CeCoGe3 in I4mm by PET-OMat-S (machine-learned potential) → atomic volume 18.2 A^3/atom; vs experiment: volume = 18.34 Å³/atom (diffraction)
HfTi3Sb2 in I4mm by DFT (r2SCAN) → atomic volume 19.5 A^3/atom
LiZn2GaAl in F222 by MACE-MPA-0 (machine-learned potential) → atomic volume 18.0 A^3/atom
KClF6 in R-3m by DFT (LDA) → atomic volume 13.6 A^3/atom
In3Al4P3As4 in R3m by DFT (r2SCAN) → atomic volume 24.1 A^3/atom
Co3Pt2PdNi2 in Pmmm, -1.2% [001] uniaxial strain by EAM (force field) → atomic volume 12.3 A^3/atom
MnPdAu2 in P4/mmm by DFT (r2SCAN) → atomic volume 16.4 A^3/atom
K6CaCl8 in Fm-3m by DFT (r2SCAN) → atomic volume 32.6 A^3/atom
tetragonal CHN, pressurized to 1 GPa by rVV10 → atomic volume 11.4 A^3/atom
Ta5Pd2 in I4/mmm by DFT (r2SCAN) → atomic volume 17.2 A^3/atom
Y2ON in R-3m by DFT (r2SCAN) → atomic volume 14.2 A^3/atom
SrBi2O4 in I41 by DFT (r2SCAN) → atomic volume 18.7 A^3/atom